formula & method & volume of the conventional unit cell [Å³] \\
\hline
Cr3Ir (Pm-3n, Z = 2, diffraction) & experiment & 101.7 \\
GdCo3B2 (P6/mmm, 6 atoms per cell, diffraction) & experiment & 66.91 \\
NaSmGeO4 (Pna21, 28 atoms per cell, diffraction) & experiment & 400.8 \\
NdCoSi (PbFCl type, P4/nmm, Z = 2) & experiment & 111.7 \\
Hg3N2O8 (Pbca, 104 atoms per cell, diffraction) & experiment & 1463 \\
BaPdCl4 (Pbcn, 24 atoms per cell, diffraction) & experiment & 648.4 \\
Ni3P (Ni3P type, I-4, Z = 8, XRD) & experiment & 351.5 \\
K4PbO4 (P-1, Z = 2, diffraction) & experiment & 374.2 \\
MgTi2O5 (Cmcm, 32 atoms per cell, powder XRD) & experiment & 364.8 \\
Sr2TaGaO6 (I4/m, 20 atoms per cell, 298 K, diffraction) & experiment & 245.4 \\
FeP4 (C2221, Z = 4, diffraction) & experiment & 282.7 \\
Fe2TiO4 (cubic spinel, Fd-3m, 56 atoms per cell, ceramic, as sintered, small oxygen excess, X-ray diffraction) & experiment & 622.8 \\
ThMn2 (C14, P63/mmc, Z = 4) & experiment & 232.8 \\
MoS2 (α (rhombohedral, hR3), R3m, hexagonal axes, 9 atoms per cell) & experiment & 159.2 \\
BaZnBi2 (SrZnBi2 type, I4/mmm, Z = 4, single crystal, X-ray diffraction) & experiment & 516.2 \\
K3GaF6 (I4/m, 100 atoms per cell, diffraction) & experiment & 1607 \\